First-principles data

## TaCuZn2 [P4mm]
r²SCAN results
lattice constant a: 2.818 Å
lattice constant c: 7.155 Å
density: 10.96 g/cm³
mean distance to the nearest neighbour: 2.609 Å
shortest distance between two atoms: 2.520 Å

## CsAu2PSe4 [I222], at 1.5 GPa
HSE results
lattice constant a: 6.375 Å
lattice constant b: 8.291 Å
lattice constant c: 8.971 Å
density: 6.119 g/cm³
mean distance to the nearest neighbour: 2.454 Å
mean distance from the Cs site to its 8 nearest neighbours: 3.666 Å

## Zr3S2Se4 [R3], at 0.5 GPa
r²SCAN+D3(BJ) results
lattice constant a: 6.472 Å
lattice constant c: 18.05 Å
density: 4.974 g/cm³
mean distance to the nearest neighbour: 2.613 Å
shortest distance from Zr to its first shell of neighbours: 2.557 Å
longest distance from Zr to its first shell of neighbours: 2.692 Å

## barium cobalt silicide (BaCoSi) [P4/nmm, tetragonal]
GGA-PBEsol results
lattice constant a: 3.894 Å
lattice constant c: 9.812 Å

## Cu3PSe4 [I-42m], Si substituting for P, 1 in 4
r²SCAN results
lattice constant a: 5.487 Å
lattice constant c: 10.88 Å
mean distance from the doped site to its 4 nearest neighbours: 2.302 Å
change in volume per atom: 0.089 %

## potassium sodium phosphide (KNa₂P) [Pmmn, orthorhombic], +0.75% biaxial strain in the (001) plane
HSE results
lattice constant a: 4.960 Å
lattice constant b: 6.493 Å
lattice constant c: 7.014 Å
density: 1.706 g/cm³
mean distance to the nearest neighbour: 3.056 Å
shortest distance from P to its first shell of neighbours: 2.920 Å

## gallium oxide (GaO) [Immm, orthorhombic]
r²SCAN results
lattice constant a: 3.310 Å
lattice constant b: 3.948 Å
lattice constant c: 8.243 Å
density: 5.286 g/cm³
mean distance to the nearest neighbour: 1.955 Å

## Sn₂P₂Se₆ [P2₁/c, monoclinic]
r²SCAN+D4 results
lattice constant a: 6.887 Å
lattice constant b: 7.743 Å
lattice constant c: 11.995 Å
cell angle β: 124.33 degrees
expt.: a = 6.81, b = 7.679, c = 11.706 Å (diffraction structure determination, on the paper's own axes)

## calcium silver copper arsenide (Ca₂AgCu₄As₃) [C222, orthorhombic]
r²SCAN results
lattice constant a: 5.815 Å
lattice constant b: 5.821 Å
lattice constant c: 10.41 Å

## sodium lithium beryllium antimonide (NaLiBe₂Sb₂) [P-3m1, trigonal]
GGA-PBEsol results
lattice constant a: 4.129 Å
lattice constant c: 7.886 Å
density: 4.158 g/cm³
mean distance to the nearest neighbour: 2.628 Å
shortest distance from Be to its first shell of neighbours: 2.478 Å
longest distance from Be to its first shell of neighbours: 2.788 Å

## chalcopyrite CdGeAs₂ [I-42d, tetragonal], substitutional Mo impurity at the Cd site, 1 in 8
r²SCAN results
lattice constant a: 5.929 Å
lattice constant c: 11.43 Å
mean distance from the doped site to its 4 nearest neighbours: 2.444 Å
change in volume per atom: -0.768 %

## Al3N2P [Cm]
r²SCAN results
lattice constant a: 12.45 Å
lattice constant b: 3.341 Å
lattice constant c: 7.974 Å

## C15 TaCo₂
r²SCAN results
lattice constant a: 6.754 Å
expt.: a = 6.765 Å (MgCu2 type)

## LaScCu4 [P6/mmm]
r²SCAN results
lattice constant a: 4.248 Å
lattice constant c: 6.908 Å
density: 6.738 g/cm³
mean distance to the nearest neighbour: 2.640 Å
shortest distance between two atoms: 2.452 Å

## TiNb2Sn [Ama2]
r²SCAN results
lattice constant a: 5.237 Å
lattice constant b: 7.460 Å
lattice constant c: 7.534 Å
density: 7.952 g/cm³
mean distance to the nearest neighbour: 2.693 Å

## Sc2GeTe [P63/mmc], +3.6% uniaxial strain along [11-20]
r²SCAN results
lattice constant a: 4.030 Å
lattice constant c: 13.25 Å
density: 5.059 g/cm³
mean distance to the nearest neighbour: 2.791 Å
shortest distance from Sc to its first shell of neighbours: 2.724 Å
longest distance from Sc to its first shell of neighbours: 3.029 Å

## OsHBr2Cl4 [C2/m]
HSE06+D3 results
lattice constant a: 6.695 Å
lattice constant b: 11.03 Å
lattice constant c: 6.418 Å
density: 3.777 g/cm³
mean distance to the nearest neighbour: 2.055 Å
β of the conventional cell: 113.9 °

## Ta2W5 [C2/m], +2% biaxial strain in the (001) plane
r²SCAN results
lattice constant a: 9.817 Å
lattice constant b: 4.619 Å
lattice constant c: 5.227 Å
density: 18.05 g/cm³
mean distance to the nearest neighbour: 2.750 Å
shortest distance from Ta to its first shell of neighbours: 2.777 Å

## ErAu₂ intermetallic [I4/mmm, tetragonal]
GGA-PBE results
lattice constant a: 3.717 Å
lattice constant c: 9.010 Å
expt.: a = 3.662, c = 8.92 Å (diffraction)

## Ta₅CN₄ [R-3m, rhombohedral], at 6 GPa
r²SCAN results
lattice constant a: 3.110 Å
lattice constant c: 37.89 Å
density: 15.27 g/cm³
mean distance to the nearest neighbour: 2.176 Å
shortest distance from Ta to its first shell of neighbours: 2.155 Å
longest distance from Ta to its first shell of neighbours: 2.265 Å

## Al₄CO₄ [Cmc2₁, orthorhombic], substitutional Li impurity at the Al site (site 2 of 3), 1 in 24
HSE results
lattice constant a: 5.792 Å
lattice constant b: 8.488 Å
lattice constant c: 9.142 Å
change in volume per atom: 0.767 %

## SnZnS2 [R3m], at 1 GPa
r²SCAN+rVV10 results
lattice constant a: 3.797 Å
lattice constant c: 22.76 Å
density: 4.351 g/cm³
mean distance to the nearest neighbour: 2.412 Å
mean distance from the S site to its 3 nearest neighbours: 2.412 Å

## hafnium zirconium tin sulfide (HfZrSnS₆) [Cm, monoclinic], +2% biaxial strain in the (001) plane
r²SCAN+D3(BJ) results
lattice constant a: 19.49 Å
lattice constant b: 3.719 Å
lattice constant c: 5.838 Å
density: 4.558 g/cm³
mean distance to the nearest neighbour: 2.544 Å
shortest distance from Zr to its first shell of neighbours: 2.538 Å

## Cs₂In₂(Te₄O₁₀)(TeO₃)₂ [P-1, triclinic]
B3LYP results
lattice constant a: 5.904 Å
lattice constant b: 8.093 Å
lattice constant c: 11.512 Å
cell angle α: 79.32 degrees
cell angle β: 89.65 degrees
cell angle γ: 71.99 degrees